First-principles data

| formula | space group | system | functional | remark | result | measured |
|---|---|---|---|---|---|---|
| Ba2HfO4 | I4/mmm | - | HSE06 | - | computed direct band gap 5.05 eV | - |
| LiCrVF6 | P-31c | - | r²SCAN+U | - | ρ 3.81 g/cm^3; E_hull (compound itself excluded from the hull) -26 meV/atom | - |
| MgTi2Cu2P4 | P-3m1 | - | r2SCAN | - | net magnetization 0.00 μ_B/atom | - |
| YbMgAg | Pnma | - | r2SCAN | - | net magnetization 0.00 μ_B/atom | - |
| (111) dipotassium hexachloropalladate surface | Fm-3m | 11.5 Å slab | HSE06@PBE | - | computed bandgap energy 2.54 eV | - |
| Mn2FeSn3 | Cmmm | - | PBE | - | ρ 7.83 g/cm^3; E_hull (compound itself excluded from the hull) -6 meV/atom; cohesive energy of the solid 3.71 eV/atom; total DOS at the Fermi energy 0.51 per eV per atom | - |
| Ti2CuAl | Pmm2 | in the unit cell of Ru2CuAl | r2SCAN | - | near-Fermi-level density of states (DOS, window half-width ≈ 0.2 eV) 1.095 states/eV per atom; mean Fermi velocity ⟨vF⟩ 2.402 10⁵ m/s; intraband plasma frequency ωp (isotropic average) 4.094 eV; ρ0λ averaged over transport directions 8.977 10⁻¹⁶ Ω m² | - |
| Ba2PdRhN2 | Pmmm | - | r2SCAN | - | ρ 6.81 g/cm^3; E_hull (compound itself excluded from the hull) 57 meV/atom; cohesive energy of the solid 4.43 eV/atom; total DOS at the Fermi energy 0.40 per eV per atom | - |
| NbAsS | Immm | - | r2SCAN | - | formation enthalpy -0.81 eV/atom | - |
| rocksalt sodium bromide | - | - | PBE | - | Poisson's ratio from the Hill-averaged bulk and shear moduli 0.257; vL (polycrystal) 3.329 km/s; vt (polycrystal) 1.904 km/s; Debye characteristic temperature from elastic data 208.7 K | Poisson's ratio 0.26, longitudinal speed of sound 3.28 km/s (at 298 K), transverse speed of sound 1.912 km/s (NaCl structure, polycrystal, derived from elastic constants and density, VRH average), Debye temperature 224.6 K (from elastic constants, ultrasonic elastic constants at low temperature) |
| B19 MoRh | Pmma | - | PBEsol | - | ξ0 (clean limit) 344 nm; electron–phonon coupling constant times mean square phonon energy 237 meV²; relative spread of the superconducting gap Δk across the Fermi surface 88 %; defect-free London length λL 35 nm; logarithmic average phonon frequency ω_log 20.5 meV | - |
| KGe2V3O9 | Cmcm | - | r²SCAN+U | the magnetic order is undecided | highest magnetic moment on any atom 1.48 μB; saturation magnetization 0.00 T; energy of the lowest non-ferromagnetic order relative to the ferromagnetic state 0.0 meV per magnetic atom | - |
| InGaAlSb3 | Imm2 | - | PBE | - | formation enthalpy -0.14 eV/atom | - |
| CdSnO2 | P4mm | - | LDA | - | formation enthalpy -1.06 eV/atom | - |
| Mo2CAl | P-6m2 | - | SevenNet-l3i5 (machine-learned potential) | - | modulus of rigidity (Hill average) 74.38 GPa; VRH Young's modulus 200.4 GPa; C11 324.4 GPa; C12 162.6 GPa; C13 149.1 GPa; C33 408.9 GPa | - |
| (001) Sc5C2O3 surface | I4/mmm | - | r2SCAN | - | workfunction 1.26 eV | - |